First-principles data

We ran HSE06 on HfPtNiZn in F-43m (remark: without LO-TO splitting) and found that its highest zone-center phonon frequency is 165 cm⁻¹.
We ran r²SCAN on Ba2CaTaO6 in C2/m and found that its states at the Fermi level is 0.57 per eV per atom.
When thenardite-type Cd₂SiO₄ is calculated with r²SCAN with spin–orbit coupling, the valence spin splitting is 0.00 meV, the valence spin splitting coefficient α is 0.00 eV Å, the conduction spin splitting is 0.00 meV and the conduction spin splitting coefficient α is 0.00 eV Å.
When Ag₅ZnLa₄ in Amm2 is calculated with r²SCAN, the volume is 26 Å³ per atom.
We ran r²SCAN on TcBa₂NaH₆ in Fm3̄m and found that its electrons per atom (filled shells, Ba 5p) is 6.0, its band centre from the valence band top (filled shells, Ba 5p) is -13.42 eV, its electrons per atom (filled shells, Tc 4d) is 6.7, its band centre from the valence band top (filled shells, Tc 4d) is -0.91 eV, its electrons per atom (filled shells, H 1s) is 1.4 and its band centre from the valence band top (filled shells, H 1s) is -3.96 eV.
When Cr2Nb (Fd-3m) is measured, the formation enthalpy is -8.701 kJ/mol (drop solution calorimetry). We ran r²SCAN on hexagonal Laves phase Cr₂Nb and found that its formation energy is 0.2 eV per atom.
We ran r²SCAN on WHf₃N₆ in Pna2₁ and found that its volume is 13 Å³ per atom.
We ran r²SCAN+rVV10 on In₂AsN in I4/mcm and found that its net magnetic moment is 0.0 μB per atom.